First-principles data

Calculations on PdSi64 (P-43m, #215) with r²SCAN yield an average volume per atom of 20.0 Å3/atom. Experiment gives C4H9NO (P21/c) a volume of 8.71 Å³/atom (150 K, diffraction). Calculations on C4H9NO (P21/c) with r2SCAN+rVV10 yield an average volume per atom of 7.9 Å3/atom. Calculations on In3Ga2N4As (R3m) with HSE06 yield an average volume per atom of 15.9 Å3/atom. Calculations on Ti4FeRh (P4/mmm) (-0.5% uniaxial strain along [110]) with PBEsol yield an average volume per atom of 14.3 Å3/atom. With r²SCAN, we obtain for InGa3Sb3As (Pmm2) (+1.5% uniaxial strain along [100]) an average volume per atom of 28.9 Å3/atom. With r2SCAN+U, we obtain for Ca3Mn2SbO9 (P-1) an average volume per atom of 11.2 Å3/atom. With r²SCAN, we obtain for SrRu (Pm-3m) (no spin) an average volume per atom of 22.8 Å3/atom. Calculations on NaAgBe2Cl6 (C2/c) with r²SCAN yield an average volume per atom of 21.6 Å3/atom. With PBEsol, we obtain for Ba2AuAs (R3m, #160) an average volume per atom of 36.3 Å3/atom. With r²SCAN, we obtain for Ca3Ti2O7 (Pbcn, #60) an average volume per atom of 11.9 Å3/atom. With r²SCAN, we obtain for BaW2O6 (C2/m, #12) an average volume per atom of 15.1 Å3/atom. Calculations on MgScNO (Pbcm, #57) (P = 3 GPa) with PET-MAD-S 1.6 (machine-learned potential) yield an average volume per atom of 12.0 Å3/atom.